Ca3Pd4As4 (Immm), neutral Ca vacancy, site 4j at 0.5 0 0.35, Ca-rich | DFT (r2SCAN) | unrelaxed formation energy: 3.78 eV | change of net moment: 0.0 μB
copper chromium disulfide (CuCrS$_{2}$) (R3m) | DFT (r2SCAN) | electrons per atom (filled shells, Cu 3d): 9.7 | band centre from the valence band top (filled shells, Cu 3d): -2.14 eV | electrons per atom (filled shells, Cr 3d): 4.7 | band centre from the valence band top (filled shells, Cr 3d): -2.69 eV | electrons per atom (filled shells, S 3p): 4.8 | band centre from the valence band top (filled shells, S 3p): -4.08 eV
Au$_{4}$Pd$_{15}$Mn (P4/mmm) | Meep, on r2SCAN | wire-grid extinction ratio at 193 nm: 9.8 dB | wire-grid transmittance at 193 nm: 22 %
Ba2CaGeTe4 (P2/m) | DFT (r2SCAN) | formation energy: -1.46 eV/atom
silicon carbide (SiC) (P3m1) | hybrid DFT (HSE06) | calculated band gap: 2.63 eV [measured: SiC (2H, P63mc): band gap 3.33 eV (indirect)]
Cu5Ga3 (Cmmm) | DFT (r2SCAN) | electrons per atom (filled shells, Cu 3d): 9.7 | band centre from the Fermi level (filled shells, Cu 3d): -3.66 eV | electrons per atom (filled shells, Ga 4s): 1.2 | band centre from the Fermi level (filled shells, Ga 4s): -7.29 eV | electrons per atom (filled shells, Ga 4p): 2.7 | band centre from the Fermi level (filled shells, Ga 4p): -4.37 eV
Pt$_{8}$V$_{2}$Nb (C2/m) | DFT (r2SCAN) | states at the Fermi level per eV per atom of its element (Nb 4d): 0.59 | states at the Fermi level per eV per atom of its element (V 3d): 1.72 | states at the Fermi level per eV per atom of its element (Pt 5d): 0.47
ReK$_{2}$I$_{2}$Br$_{4}$ (C2/m) | r2SCAN+rVV10 shifted to the HSE06 gap | calculated onset above band gap: 0.15 eV | onset of direct absorption at 10 per μm: 2.84 eV | direct absorption at 589 nm: 0.00 per μm | efficiency of an ideal solar cell 0.5 μm thick by direct absorption: 7.1 %
B$_{4}$P$_{2}$AsSb (P$\bar{4}$m2) | DFT (PBEsol) | elastic constant C13: 74.05 GPa | elastic constant C33: 282.1 GPa | elastic constant C44: 143.2 GPa | Poisson's ratio (Hill average): 0.160 | Vickers hardness (empirical estimate): 19.03 GPa | longitudinal speed of sound in a polycrystal: 8.181 km/s
NaGeCO$_{7}$P (P2$_{1}$/m) | r2SCAN shifted to the HSE06 gap | onset of direct absorption at 1 per μm: 6.88 eV | calculated onset above band gap: 0.50 eV | onset of direct absorption at 10 per μm: 7.82 eV | direct absorption at 589 nm: 0.00 per μm | efficiency of an ideal solar cell 0.5 μm thick by direct absorption: 0.0 %
SrSbAs (P2$_{1}$/m), 121Sb Mössbauer spectrum | r2SCAN+rVV10 | isomer shift against InSb (Sb): -1.85 mm/s | quadrupole coupling (Sb): 4.61 mm/s | field gradient Vzz (Sb): -10.5 ×10²¹ V/m²
NP-SnPdLa | DFT (r2SCAN) | elastic constant (C44): 35.3 GPa | elastic constant (C55): 27.7 GPa | elastic constant (C66): 31.9 GPa
Zr2ON2 (P1), O on N's site, site 1a at 0.49 0.8 0.52, in the growth that favours it most | r2SCAN with HSE06 band edges | formation energy with Fermi level at valence band top (charge +1): -2.26 eV
Ti$_{2}$ZnSrO$_{6}$ (C2/c) | DFT (r2SCAN) | static dielectric constant: 12.5
ReMoTaS$_{6}$ (Cm), sheet, N = 2 layers | PET-OMAD-S+D3(BJ) (machine-learned potential) | cleavage energy: 0.91 J/m2
AlCu$_{3}$Zr$_{2}$ (P6$_{3}$/mmc) | DFT (r2SCAN) | elastic constant (C11): 226 GPa | elastic constant (C12): 85.1 GPa | elastic constant (C13): 76.7 GPa | elastic constant (C33): 223 GPa | elastic constant (C44): 60.3 GPa
Mg$_{5}$SrGe$_{3}$ (Cmcm) | hybrid DFT (HSE06) | calculated band gap: 0.00 eV
WCa$_{3}$N$_{3}$ (Cmcm) | DFT (r2SCAN) | states at the Fermi level per eV per atom of its element (Ca 3d): 0.37 | states at the Fermi level per eV per atom of its element (W 5d): 0.81 | states at the Fermi level per eV per atom of its element (N 2p): 0.099
AlMnTlF$_{6}$ (Imma) | r2SCAN+U | mean field temperature: 20 K | Curie Weiss temperature: -20 K | magnon bandwidth: 2.1 meV | fastest magnon speed: 1.1 km/s
SnCaS$_{3}$ (R$\bar{3}$) | DFT (r2SCAN) (remark: without LO-TO splitting) | highest zone-center phonon: 337 cm-1
IrCaSi (Pnma) | DFT (r2SCAN) (remark: metallic, and in good metals electrons carry most of the heat) | bulk over shear modulus: 2.11 | longitudinal sound speed: 5.02 km/s | transverse sound speed: 2.70 km/s | mean sound speed: 3.02 km/s | Debye temperature: 344 K | minimum lattice thermal conductivity: 0.85 W/(m K)
TaMnLi$_{4}$O$_{6}$ (C2) | r2SCAN+U | mean Bader basin volume (Li): 3.0 Å³ | mean Bader basin volume (Mn): 7.6 Å³ | mean Bader basin volume (Ta): 8.8 Å³ | mean Bader basin volume (O): 13.7 Å³
BaCu2GeS4 (P3121) | hybrid DFT (HSE06) | calculated smallest direct gap: 2.455 eV [measured: band gap 2.49 eV (UV-vis diffuse reflectance)]
Sn$_{3}$NiCe (Cmmm) | DFT (r2SCAN) | plasma frequency: 3.06 eV | rms Fermi velocity: 5.01 ×10⁵ m/s | resistivity times mean free path: 29.3 ×10⁻¹⁶ Ω m² | lowest plasma frequency: 1.58 eV | highest plasma frequency: 3.61 eV | resistivity times mean free path along best axis: 21.1 ×10⁻¹⁶ Ω m²